We ran PBEsol+U on HgPb2CdS3Se (#6) and found that its computed band gap is 1.33 eV.
We ran r²SCAN on AlInCaS4 (#63) and found that its highest phonon frequency is 502 cm-1, its highest longitudinal phonon frequency at gamma is 502 cm-1, its mean phonon frequency is 224 cm-1, its Debye temperature of the mean phonon frequency is 430 K, its widest phonon gap is 9 cm-1 and its zero point energy is 41.7 meV/atom.
When the Fe2Sr2LiN3 (110) surface (#15) (FeN termination above Sr, from the bulk band edges) is calculated with HSE, the surface electron affinity is 1.60 eV.
We ran r²SCAN on Ti3GaN2 (#194) and found that its shear modulus is 127 GPa, its Young's modulus is 314 GPa, its Poisson ratio is 0.23, its density is 5.68 g/cm³, its hydrostatic bulk modulus is 195 GPa and its universal anisotropy index is 0.08.
We ran r²SCAN with HSE06 band edges on O vacancy in Ba4PtTi2O10 (Cmce) (site 8f at 0 0.23 0.35, in the growth that favours it most) (remark: further charges may be stable) and found that its formation energy with Fermi level at valence band top (charge +2) is -1.36 eV, its formation energy with Fermi level at valence band top (charge +1) is 0.94 eV and its formation energy with Fermi level at valence band top (charge 0) is 3.30 eV.
When CoRh6Ga5 (Immm) is calculated with r²SCAN, the states at the Fermi level is 0.18 per eV per atom.
When a missing Te atom in Cd4TeSe2S (#121) is calculated with DD-RSH-CAM (remark: further charges may be stable), the transition level above valence band (+2/0) is 1.48 eV and the transition level below conduction band (+2/0) is 0.52 eV.
When Cs3KMn2Cl8 (P-3m1) is calculated with r²SCAN+U+rVV10, the mean Bader basin volume (Cs) is 41.1 Å³, the mean Bader basin volume (K) is 18.9 Å³, the mean Bader basin volume (Mn) is 14.1 Å³ and the mean Bader basin volume (Cl) is 37.6 Å³.
We ran optB86b-vdW on AgHf (#11) and found that its density of states within about 0.2 eV of the Fermi level is 1.106 states/eV per atom and its mean Fermi velocity is 2.321 10⁵ m/s.
When Ga2SeS2 (I41md) is calculated with r²SCAN+rVV10 and r²SCAN (remark: signs depend on the cell's orientation), the piezoelectric strain coefficient (d15) is -3.1 pC/N, the piezoelectric strain coefficient (d31) is -1.7 pC/N and the piezoelectric strain coefficient (d33) is 2.0 pC/N.
We ran r²SCAN on Au4Pd3TiSc (#8) and found that its mean distance from Sc to its 12 nearest neighbours is 2.871 Å and its mean distance from Ti to its 12 nearest neighbours is 2.828 Å.
When NbTa2Sb (#131) is calculated with PET-MAD-S 1.6 (machine-learned potential), the bulk modulus is 159 GPa.
When Pt2Pd2Ni2AlGa (Pmmm) (2 + 2 superlattice) is calculated with GGA-PBEsol, the volume is 13.3 Å³ per atom.
We ran r²SCAN+U on GaCoMgO4 (#91) and found that its energy above hull is 0.0 meV/atom and its density is 5.34 g/cm³.
We ran HSE on ZnIn2Te4 (I-4) and found that its computed band gap is 1.69 eV. Experiment gives it a band gap of 1.4 eV (roughly, a direct gap, at an unstated temperature, by optical absorption).
We ran r²SCAN on PdCa2Ge3 (#191) and found that its interband ε2 (0.5 eV) is 24, its interband ε2 (0.75 eV) is 17, its interband ε2 (1 eV) is 12, its interband ε2 (1.25 eV) is 11, its interband ε2 (1.5 eV) is 11 and its interband ε2 (2 eV) is 12.
When Au4BeCd2MgCs4Te8 (#21) is calculated with r²SCANh, the computed band gap with spin-orbit coupling is 2.59 eV, the density is 5.93 g/cm³ and the energy above competing phases is 22 meV/atom.
When the cubic stannous telluride (11-20) surface (thickness t = 8.9 Å) is calculated with GGA-PBEsol, the surface electron affinity is 4.04 eV. As measured, SnTe (cubic, Fm-3m) has a surface electron affinity of 4.5 eV (298 K).
When CsCm2Ti2NbO10 (#8) is calculated with r²SCAN, the electron density of states mass is 1.1 m_e, the effective density of conduction states at 300 K is 3e+19 per cm³, the distance to the next conduction band of its spin is 0.62 eV, the hole mass is 4.0 m_e, the hole density of states mass is 6.2 m_e and the effective density of valence states at 300 K is 3.9e+20 per cm³.
We ran PBEsol+SOC on Al6IrRuFe4 (#139) and found that its magnetic moment is 0.25 μB per atom.
We ran r²SCAN on PuBaRb2F8 (#119) and found that its site moments (Pu) is 3.60 μB.
When aluminium monoselenide (#166) is calculated with GGA-PBEsol, the computed band gap is 1.24 eV.
When elpasolite AmNaCs2Cl6 is calculated with r²SCAN+rVV10, the volume is 31.2 Å³ per atom.
When chalcostibite-type copper antimony diselenide is calculated with GW (G₀W₀@r²SCAN), the quasiparticle weight at conduction bottom is 0.76.
We ran an optimally tuned hybrid with spin-orbit coupling on Ti4Ag2O9 (#12) and found that its computed band gap is 4.37 eV.
When the (001) surface of Mg3Zn2Ga3 (Cmcm) is calculated with r²SCAN, the work function is 4.03 eV.
When IrMgY (#62) is calculated with r²SCAN, the volume is 20.4 Å³ per atom.
When zirconium trisulphide (#11) is calculated with r²SCAN+rVV10, harmonic (remark: without LO-TO splitting), the highest zone-center phonon is 538 cm⁻¹. Experimentally, it has a highest zone-centre phonon of 530 cm⁻¹ (298 K, Ag mode, Raman).
We ran r²SCAN on NaVO3 (R3c) and found that its electronic permittivity by r2SCAN is 5.12.
When alpha-pentatantalum trisilicide (#140) is calculated with r²SCAN, the electron phonon coupling lambda is 0.33, the three lowest branches share of lambda is 7 %, the superconducting temperature is 0.00 K, the superconducting temperature anisotropic is 0.00 K, the Sommerfeld coefficient with phonon enhancement is 8.1 mJ/(K² mol of formula units) and the states of both spins at Fermi level is 0.32 per eV per atom.
We ran r²SCAN on the matlockite-type BaFCl (100) surface (#129) (thickness t = 8.7 Å) and found that its surface electron affinity is 0.71 eV.
We ran r²SCAN on CoPSe (Pbca) and found that its electron Frohlich coupling is 0.184, its electron polaron binding is 9.0 meV, its electron polaron mass is 1.5 m_e, its hole Frohlich coupling is 0.113, its hole polaron binding is 5.5 meV and its hole polaron mass is 0.56 m_e.